Simulation summary

triclinic Ni(NH<sub>2</sub>SO<sub>3</sub>)<sub>2</sub>·4H<sub>2</sub>O [P-1]; r²SCAN+U+rVV10; electrons per atom (filled shells, N 2p) 4.3; band centre from the valence band top (filled shells, N 2p) -5.08 eV; electrons per atom (filled shells, H 1s) 0.4; band centre from the valence band top (filled shells, H 1s) -7.29 eV; electrons per atom (filled shells, Ni 3d) 8.2; band centre from the valence band top (filled shells, Ni 3d) -2.11 eV
orthorhombic CaAuIn<sub>4</sub> [Cmcm]; r²SCAN; permittivity at 633 nm (ε1) -16; permittivity at 633 nm (ε2) 26
orthorhombic CsSc(SeO<sub>3</sub>)<sub>2</sub> [Pnma]; the Bethe-Salpeter equation (on r²SCAN's bands); binding energy of the lowest singlet exciton by the Bethe-Salpeter equation 1.231 eV; best-polarised oscillator strength of the first bright exciton 2.6 per nm³; total oscillator strength of the first bright exciton 0.86 per nm³; separation of the lowest singlet from the first that isn't dark 0.000 meV; height of the first bright exciton above the lowest singlet 58 meV
F6 Hg3 Se2 U1 [C2/m]; r²SCAN+rVV10; nearest neighbours (U–F) 2.08 Å; nearest neighbours (Hg–Se) 2.49 Å
LaYMn2Fe2P4 [C222]; PBEsol; formation energy -1.07 eV per atom
monoclinic Cd<sub>2</sub>ZnTe<sub>3</sub> [Cc]; r²SCAN+rVV10; formation energy -0.52 eV per atom
corundum-type gallium oxide; r²SCAN; shear modulus 104 GPa; Young's modulus 271 GPa; Poisson ratio 0.31; density 6.46 g/cm³; hydrostatic bulk modulus 234 GPa; universal anisotropy index 0.32; vs lab value: density = 6.44 g/cm³ (corundum, calculated from unit cell), bulk modulus = 220 GPa (powder, synchrotron X-ray diffraction in a diamond-anvil cell); Ga2O3 (C2/m): Poisson's ratio = 0.31 (single crystal, resonant ultrasound spectroscopy); Ga2O3 (R-3c): Young's modulus = 283.4 GPa (film, (0001) face, nanoindentation); Ga2O3 (β, C2/m): shear modulus = 88 GPa (single crystal)
ScZnIn2, (001) film, about 7 Å thick ({0001} on the underlying hexagonal axes), with Mg for the outermost In; optB88-vdW; density of states within about 0.2 eV of the Fermi level 0.746 states/eV per atom